DFT results

According to DFT-HSE06, Ca2La2MgTi3O12 (space group P1) has a magnetization M of 0.00 μB/atom. At the DFT-r2SCAN level, NbHfPb2O6 (space group R3m, no. 160) shows a lowest optical phonon frequency at Γ (imaginary shown as negative) of -56.90 1/cm. According to DFT-r2SCAN, AlGaNiFe (space group F-43m, no. 216) has a minimum iron–aluminum bond distance d_min of 2.50 Å, a minimum iron–gallium bond distance d_min of 2.50 Å and a minimum nickel–gallium bond distance d_min of 2.50 Å. According to DFT-r2SCAN, a neutral Y vacancy in Y2Mo3Si4 (space group P21/c) (Y-rich) has a ΔEf without atomic relaxation of 4.02 eV and a variation of the total magnetic moment of 0.0 Bohr magnetons. According to r2SCAN+rVV10, Mn3SbTe3 (space group P63/m) has a Mn-projected spin moment magnitude from a calculation with spin-orbit coupling of 3.95 Bohr magnetons and a Sb-projected spin moment magnitude from a calculation with spin-orbit coupling of 0.34 Bohr magnetons. According to DFT-r2SCAN, Zn2EuSrO2S2 (space group P3m1, no. 156) has a ΔEf of -2.05 eV atom⁻¹. At the DFT-r2SCAN level, IrPd2O6 (space group Pnnm, no. 58) shows a magnetic moment at the Pd site of -0.05 Bohr magnetons and a magnetic moment at the Ir site of 0.44 Bohr magnetons. At the r2SCAN+rVV10 level, C3H6N8 (space group P-1, no. 2) shows a theoretical E_gap of 4.33 eV. According to DFT-r2SCAN, Pd9SnBi2 (space group P4/mmm) has a reflectance at 450 nm of 65 %, a reflectance at 550 nm of 65 %, a reflectance at 633 nm of 67 % and a reflectance at 650 nm of 67 %. At the DFT-r2SCAN level, RhNb2Hf2 (space group I4/mmm, no. 139) shows a n(Hf 5d) per atom summed over filled states of 2.9, an occupied Hf 5d band center relative to the Fermi level of -2.11 eV, a n(Nb 4d) per atom summed over filled states of 4.3, an occupied Nb 4d band center relative to the Fermi level of -1.57 eV, a n(Rh 4d) per atom summed over filled states of 8.3 and an occupied Rh 4d band center relative to the Fermi level of -3.05 eV. According to the learned potential PET-MAD, at its own relaxed structure and not DFT's, hexagonal yttrium disilicide has a MLIP-relaxed volume of 19.19 Å^3/atom, a MLIP formation energy (MLIP-relaxed structures) of -0.559 eV atom⁻¹ and a MLIP energy above competing phases (MLIP-relaxed structures) of 86 meV atom⁻¹. Measurements on it find a volume of 17.53 Å³/atom (diffraction). According to HSE06+SOC, conduction electrons in ZnRe2O8 (zinc perrhenate) (space group P-3m1, no. 164) has a (PF/τ)_max (300 K) of 14 ×10¹⁰ W/(m K² s), a (PF/τ)_max (600 K) of 16 ×10¹⁰ W/(m K² s) and a (PF/τ)_max (900 K) of 15 ×10¹⁰ W/(m K² s).